formula & symmetry & system & functional & remark & result & observed \\
\hline
tetragonal CdLa$_{5}$Si$_{2}$ & I4/mcm, #140 & - & r2SCAN meta-GGA & - & number of electrons in occupied 3p states per Si atom 2.8; occupied Si 3p band center relative to the Fermi level -2.05 eV & - \\
tetragonal Sc$_{2}$CaBaF$_{10}$ & I4/mmm, #139 & - & r2SCAN meta-GGA & - & calculated band gap 6.74 eV & - \\
TaTe$_{4}$(100)/AcBr$_{3}$(11$\bar{2}$0) stack & - & - & r2SCAN+rVV10 & - & minimum interfacial distance 3.40 Å; interface dipole 0.17 eV & - \\
Ruddlesden-Popper dibarium stannate & - & - & DFT (PBEsol) & - & lowest ω$_{opt}$(Γ) (< 0 if imaginary) 86.72 1/cm; mean electronic dielectric constant ε$_{∞}$ 4.399; static refractive index n(0) averaged over directions 2.097; Δn (n$_{e}$ − n$_{o}$) 0.037 & - \\
CaZn$_{2}$P$_{2}$(10$\bar{1}$1)/V$_{2}$MoO$_{8}$(010) stack & - & - & r2SCAN+rVV10 & - & minimum interfacial distance 1.99 Å & - \\
EuTaO4 & C2/c & at 600 K & r2SCAN meta-GGA & - & lattice thermal conductivity κ$_{L}$ in the a direction 3.3 W/m·K; lattice thermal conductivity κ$_{l}$ in the b direction 2.5 W/m·K; LTC along the c-axis 3.4 W/m·K & - \\
monoclinic GaBN$_{2}$ & Pm, #6 & - & r2SCAN meta-GGA & - & calculated band gap 1.55 eV & - \\
Ag5SbS4 & Immm & - & HSE06 hybrid DFT & - & calculated band gap 0.44 eV & Ag5SbS4 (stephanite, Cmc21): band gap 1.62 eV (powder, diffuse reflectance spectroscopy) \\
tetragonal Zn$_{5}$Cu$_{4}$Pt & P4/mmm, #123 & - & r2SCAN meta-GGA & - & elastic stiffness C11 165 GPa; elastic stiffness C12 136 GPa; elastic stiffness C13 139 GPa; elastic stiffness C33 152 GPa; elastic stiffness C44 99.1 GPa; elastic stiffness C66 91.1 GPa & - \\
MnAsS4 & C2/m & at 600 K & r2SCAN+rVV10 & metallic, and in good metals electrons carry most of the heat; the lattice part leaves out scattering by electrons, so may be too high & lattice thermal conductivity κ$_{L}$ in the a direction 1.2 W/m·K; lattice thermal conductivity κ$_{l}$ in the b direction 10 W/m·K; LTC along the c-axis 10 W/m·K & - \\
orthorhombic Ni$_{5}$P$_{2}$ & Ibam, #72 & - & r2SCAN meta-GGA & - & Ni 3d PDOS at E$_{F}$ (states/eV/Ni atom) 0.53; P 3p PDOS at E$_{F}$ (states/eV/P atom) 0.32 & - \\
tetragonal ZnCdMg$_{2}$Se$_{4}$ & I$\bar{4}$2m, #121 & Cr$_{\mathrm{Mg}}$ defect & the study of a defect in HSE06 (with r2SCAN+rVV10's lattice and size correction) & - & donor level below the CBM (HSE06) 2.00 eV; HSE06 acceptor ionisation energy of the defect, measured from the top of the valence band 2.55 eV; distance of the deepest charge transition level from the closer band edge, calculated with HSE06 0.73 eV & - \\